Calculated properties

zinc indium telluride (space group #82) by Boltzmann equation in r²SCAN+rVV10 => off-diagonal fraction κOD/κL at 300 K (BTE, r2SCAN) 1.46 %, lattice thermal conductivity anisotropy ratio κ_max/κ_min at 300 K (BTE, r2SCAN) 1.07, smallest eigenvalue of the κL tensor at 300 K (r2SCAN-BTE) 3.38 W m-1 K-1, average phonon linewidth-to-frequency ratio at 300 K from the Boltzmann transport equation with r2SCAN 1.00 %, κl,avg (300 K, phonon BTE, r2SCAN) 3.53 W m-1 K-1, direction-averaged lattice thermal conductivity κL for 20 nm grains at 300 K from dispersion-corrected r2SCAN 1.1 W m-1 K-1; vs measured: thermal conductivity = 2.1 W/(m K) (300 K)
chalcopyrite magnesium silicon phosphide by Boltzmann equation in r²SCAN+rVV10 => off-diagonal fraction κOD/κL at 300 K (BTE, r2SCAN) 0.97 %, lattice thermal conductivity anisotropy ratio κ_max/κ_min at 300 K (BTE, r2SCAN) 1.05, smallest eigenvalue of the κL tensor at 300 K (r2SCAN-BTE) 24.68 W m-1 K-1, average phonon linewidth-to-frequency ratio at 300 K from the Boltzmann transport equation with r2SCAN 0.59 %, average κ_lat (r2SCAN+vdW, 300 K) 25.5 W m-1 K-1
CZTS (space group #7) by Boltzmann equation in r²SCAN => off-diagonal fraction κOD/κL at 300 K (BTE, r2SCAN) 1.97 %, lattice thermal conductivity anisotropy ratio κ_max/κ_min at 300 K (BTE, r2SCAN) 1.13, smallest eigenvalue of the κL tensor at 300 K (r2SCAN-BTE) 8.04 W m-1 K-1, average phonon linewidth-to-frequency ratio at 300 K from the Boltzmann transport equation with r2SCAN 2.24 %, average lattice thermal conductivity at 300 K (r2SCAN) 8.49 W m-1 K-1; vs measured: Cu2ZnSnS4 (I-4): thermal conductivity = 5.1 W/(m K) (single crystal, 295 K, 3-omega method)
zinc-blende gallium phosphide (space group #216) by Boltzmann equation in r²SCAN+rVV10 => off-diagonal fraction κOD/κL at 300 K (BTE, r2SCAN) 0.41 %, lattice thermal conductivity anisotropy ratio κ_max/κ_min at 300 K (BTE, r2SCAN) 1.00, smallest eigenvalue of the κL tensor at 300 K (r2SCAN-BTE) 106.37 W m-1 K-1, average phonon linewidth-to-frequency ratio at 300 K from the Boltzmann transport equation with r2SCAN 0.52 %, κl,avg (300 K, phonon BTE, r2SCAN) 106.37 W m-1 K-1; vs measured: thermal conductivity = 75.2 W/(m K) (300 K)
HfMgN2 (space group #141) by Boltzmann equation in r²SCAN+rVV10 => off-diagonal fraction κOD/κL at 300 K (BTE, r2SCAN) 1.76 %, average phonon linewidth-to-frequency ratio at 300 K from the Boltzmann transport equation with r2SCAN 1.50 %, average κ_lat (r2SCAN+vdW, 300 K) 17.1 W m-1 K-1
CeHf7O16 (space group #1) by Boltzmann equation in r²SCAN => off-diagonal fraction κOD/κL at 300 K (BTE, r2SCAN) 10.89 %, lattice thermal conductivity anisotropy ratio κ_max/κ_min at 300 K (BTE, r2SCAN) 1.20, smallest eigenvalue of the κL tensor at 300 K (r2SCAN-BTE) 5.37 W m-1 K-1, average phonon linewidth-to-frequency ratio at 300 K from the Boltzmann transport equation with r2SCAN 2.06 %, average lattice thermal conductivity at 300 K (r2SCAN) 5.9 W m-1 K-1
Li2CdSnS4 (space group I-42m) by Boltzmann equation in r²SCAN+rVV10 => off-diagonal fraction κOD/κL at 300 K (BTE, r2SCAN) 1.00 %, lattice thermal conductivity anisotropy ratio κ_max/κ_min at 300 K (BTE, r2SCAN) 1.92, smallest eigenvalue of the κL tensor at 300 K (r2SCAN-BTE) 4.54 W m-1 K-1, mode-averaged phonon linewidth normalized by frequency at 300 K in r2SCAN with van der Waals corrections 1.2 %, κl,avg (300 K, phonon BTE, r2SCAN) 7.33 W m-1 K-1